{"compound": "Cu₂BiO₃", "space_group": "P2₁/c, monoclinic", "method": "SevenNet-0 (machine-learned potential)", "cell volume per atom [A^3/atom]": 13.9}
{"compound": "HgZnTe2", "space_group": "I-42d", "method": "DFT-PBEsol", "cell volume per atom [A^3/atom]": 30.9}
{"compound": "C₅H₅N₉", "space_group": "P1̄, triclinic", "method": "r2SCAN+rVV10", "cell volume per atom [A^3/atom]": 9.8, "observed": "volume 10.63 Å³/atom (293 K, diffraction)"}
{"compound": "LaZn", "space_group": "Imma, orthorhombic", "method": "PET-MAD-S 1.6 (machine-learned potential)", "cell volume per atom [A^3/atom]": 24.7, "observed": "LaZn (Pm-3m): volume 26.37 Å³/atom (diffraction)"}
{"compound": "Ca₄BiTe₂Br", "space_group": "I4/mmm, tetragonal", "system": "at 0.5 GPa", "method": "PBEsol0", "cell volume per atom [A^3/atom]": 30.9}
{"compound": "Ca₂MgWO₆ (calcium magnesium tungstate)", "space_group": "P2₁/c, monoclinic", "method": "DFT-PBEsol", "cell volume per atom [A^3/atom]": 11.5, "observed": "volume 11.60 Å³/atom (293 K, diffraction)"}
{"compound": "LaScSe2", "space_group": "R3m", "method": "r2SCAN+SOC", "cell volume per atom [A^3/atom]": 24.4}
{"compound": "spinel hafnium(IV) nitride", "method": "DFT-r2SCAN", "cell volume per atom [A^3/atom]": 13.2, "observed": "Hf3N4 (I-43d): volume 10.75 Å³/atom (diffraction)"}
{"compound": "Fe2Ni6Rh", "space_group": "C2/m", "method": "DFT-r2SCAN", "cell volume per atom [A^3/atom]": 11.3}
{"compound": "ZrNb2WC4", "space_group": "C2/m", "method": "DFT-HSE06", "cell volume per atom [A^3/atom]": 11.2}
{"compound": "Ca2PtZn", "space_group": "Amm2", "method": "DFT-r2SCAN", "cell volume per atom [A^3/atom]": 24.4}
{"compound": "AlB₂N₃", "space_group": "I4̄m2, tetragonal", "system": "(110) biaxial strain, ε = +1.5%", "method": "DFT-r2SCAN", "cell volume per atom [A^3/atom]": 7.4}